Computed values

| compound | symmetry | system | functional | remark | result | expt. |
|---|---|---|---|---|---|---|
| BaCaPdSi3 | Fmmm | - | r2SCAN meta-GGA | - | density of electronic states at εF 0.39 per eV per atom | - |
| orthorhombic Sr2AgSi3 | Fmmm | - | r2SCAN meta-GGA | - | CIELAB lightness L* 69; CIELAB a* (+ red, − green) -2; CIELAB b* -6; colour coordinate C* (CIELAB) 7 | - |
| hexagonal SrRh2Si | P6_3/mmc | - | r2SCAN meta-GGA | - | imaginary part of the interband dielectric function at 0.5 eV 80; imaginary part of the interband dielectric function at 0.75 eV 36; imaginary part of the interband dielectric function at 1 eV 25; imaginary part of the interband dielectric function at 1.25 eV 28; imaginary part of the interband dielectric function at 1.5 eV 27; imaginary part of the interband dielectric function at 2 eV 17 | - |
| cubic SnSe2 | Fd-3m | at T = 600 K | r2SCAN+rVV10 | - | cubic force at classical thermal amplitudes (% of harmonic) 25; four-phonon scattering as a percentage of all scattering of heat-carrying phonons 9; percentage contribution of tunneling to thermal conductivity 12 | - |
| tetragonal SrZrO3 | - | Fe_{Zr}, in the growth limit that most favours this defect | r2SCAN with HSE06 band edges | further charges may be stable; The perfect crystal gains by a distortion that a defect or a carrier set off in another calculation, so it is probably unstable at 0 K, and these numbers are for the undistorted form | formation energy in the -1 charge state with the Fermi level at the valence band maximum 2.96 eV; formation energy in the -2 charge state with the Fermi level at the valence band maximum 6.96 eV; formation energy in the -3 charge state with the Fermi level at the valence band maximum 12.39 eV | - |
| hexagonal Hf4Ta2Sn3C4 | P6_3/mmc | - | r2SCAN meta-GGA | - | heat of formation -0.70 eV/atom | - |
| monoclinic Pt2Ag4Au3 | C2/m | - | r2SCAN meta-GGA | - | CIELAB lightness L* 82; CIELAB a* (+ red, − green) 0.00; CIELAB b* 7; colour coordinate C* (CIELAB) 7 | - |
| CaGaO(BO3) | Ccc2 | N on O's site, site 8d at 0.2 0.36 0.32 | r2SCAN with HSE06 band edges | - | ZPL (e⁻ capture at q = 0) 2.94 eV; Franck-Condon shift dFC for capture of an electron by a center of charge 0 1.24 eV; average phonon energy for electron capture in charge state 0 91 meV; lower limit of the Huang-Rhys parameter for electron capture at q = 0 13.6; free-to-bound emission peak (radiative electron capture, initial q = 0) 1.69 eV | - |
| V4As2N | Pbam | - | r2SCAN meta-GGA | - | magnetic moment per atom 0.09 μB/atom | - |
| tetragonal V3S | P4_2/nbc | - | r2SCAN meta-GGA | - | V 3d contribution to N(EF) in states per eV per V atom 0.77; S 3p contribution to N(EF) in states per eV per S atom 0.050 | - |
| triclinic C11H16N4O2S | P-1 | - | r2SCAN+rVV10 | - | atomic volume 9.1 Å³/atom | - |
| trigonal Ba3SnSb2O9 | P-3m1 | - | HSE06 hybrid DFT | - | calculated bandgap energy 0.00 eV | - |
| monoclinic Au2HfTe3 | C2/m | electrons | HSE06+SOC | - | S at carrier concentration 1e+18 cm⁻³ and T = 300 K -566 μV/K; S at carrier concentration 1e+19 cm⁻³ and T = 300 K -370 μV/K; S at carrier concentration 1e+20 cm⁻³ and T = 300 K -191 μV/K; S at carrier concentration 1e+21 cm⁻³ and T = 300 K -53 μV/K | - |
| MnPS3 | C2/m | - | r2SCAN+rVV10 | - | cell parameter a 6.030 Å; cell length b 10.450 Å; c-axis lattice parameter 6.781 Å; β angle 107.02 deg | a = 6.08 Å (on the paper's own axes) |
| tetragonal TaNi12In3 | P4/mmm | - | r2SCAN meta-GGA | - | mean Bader charge on tantalum atoms 1.35 e; mean Bader charge on nickel atoms -0.25 e; mean Bader charge on indium atoms 0.54 e | - |
| orthorhombic RbSr2TaO5 | Immm | - | HSE06 hybrid DFT | - | calculated minimum vertical band gap 4.953 eV | - |
| BiI3-type FeCl3 | - | - | r2SCAN+U+rVV10 | - | energy separation to the next valence band of the same spin 0.00 eV | - |
| monoclinic Ho4Po3S4 | C2/m | - | r2SCAN+rVV10 | - | holmium 5d occupation number per atom 1.9; polonium 6p occupation number per atom 4.3; VBM-referenced center of mass of the occupied Po 6p partial DOS -1.93 eV; sulfur 3p occupation number per atom 4.7; VBM-referenced center of mass of the occupied S 3p partial DOS -2.84 eV | - |
| orthorhombic Cd2GeAs4 | Pnma | holes | HSE06+SOC | - | S at carrier concentration 1e+18 cm⁻³ and T = 300 K 403 μV/K; S at carrier concentration 1e+19 cm⁻³ and T = 300 K 211 μV/K; S at carrier concentration 1e+20 cm⁻³ and T = 300 K 71 μV/K; S at carrier concentration 1e+21 cm⁻³ and T = 300 K 38 μV/K | - |
| tetragonal Ag2MgSiTe4 | I-42m | at T = 300 K | r2SCAN+rVV10 | - | median mean free path of heat carriers 12 nm; median phonon group velocity (heat-carrying modes) 1.5 km/s; median lifetime of the phonons responsible for heat conduction 9.0 ps | - |
| monoclinic LuAl3O6 | C2/c | - | r2SCAN+rVV10 | - | heat of formation -3.48 eV/atom | - |
| Mg2SnGeP4 | I-4 | O on P's site | r2SCAN with HSE06 band edges | - | PL FWHM (300 K, hole capture, initial charge -1) 0.35 eV | - |
| cubic TaNb2Ru | F-43m | - | rMS-RPBEl | - | heat of formation -0.26 eV/atom | - |
| tetragonal Pt6AuZn | P4/mmm | - | r2SCAN meta-GGA | - | density of states at the Fermi energy including spin-orbit interaction 0.82 per eV per atom | - |